Simulation summary

1. intermetallic FePt6Ag [#139]: PBEsol+DMFT maximum long-time d-shell magnetic moment in the paramagnetic phase 2.962 μ_B, largest instantaneous d-shell magnetic moment 3.106 μ_B
2. Lu2TeS2 [Immm]: HSE06+D3 computed Eg (direct) 2.76 eV, crystallographic density Dx 6.63 g/cm³, signed distance to the hull of all other phases (positive above) 44 meV atom⁻¹
3. YZnPO [R-3m]: DFT (r2SCAN) vibrational free energy at 50 K 46 meV atom⁻¹, vibrational free energy at 100 K 44 meV atom⁻¹, vibrational free energy at 200 K 31 meV atom⁻¹, vibrational free energy at 298 K 8 meV atom⁻¹, vibrational free energy at 600 K -100 meV atom⁻¹, vibrational free energy at 1000 K -302 meV atom⁻¹
4. HfB2 (10-11)/rhombohedral Ga2O3 (0001): r2SCAN+rVV10 shortest interatomic distance across the interface 2.04 Å, interface dipole Δ 0.188 eV
5. C6H9BrN2Se2 [C2/c]: PBEsol+D3(BJ) (remark: doubtful) direction-averaged hole mass mh (harmonic mean) 2.976 m₀
6. Cu3Al (001)/AgBr (100): r2SCAN+rVV10 shortest interatomic distance across the interface 2.46 Å, interface dipole Δ -0.98 eV
7. yttrium ruthenium platinum germanide (Y2RuPt3Ge4) [#115]: DFT (r2SCAN) real part of the dielectric constant at a wavelength of 633 nm -3.5, ε2 at 633 nm 20
8. LiGa(SeO3)2 [I-42d]: DFT (r2SCAN) (remark: without LO-TO splitting) ω_max(Γ) 853 cm-1
9. sodium manganese chromium telluride (Na2MnCrTe4) [#10]: hybrid DFT (HSE06) computed spin-resolved band gap (one channel) 2.05 eV
10. laurite (RuS2): MS2 mean atomic volume 15 Å3/atom; vs measured: volume 14.72 Å³/atom (diffraction)
11. CsAgBr6 [P-1]: r2SCAN+rVV10 electron DOS mass mde 1.2 m₀, CB effective density of states at 300 K 3.5e+19 cm^-3, CB1–CB2 separation 2.06 eV, mh* 2.2 m₀, DOS effective mass m*_DOS (holes) 4.5 m₀, VB effective density of states at 300 K 2.4e+20 cm^-3
12. Nd3Si2O8Cl [#62]: DFT (r2SCAN) E_f -3.4 eV atom⁻¹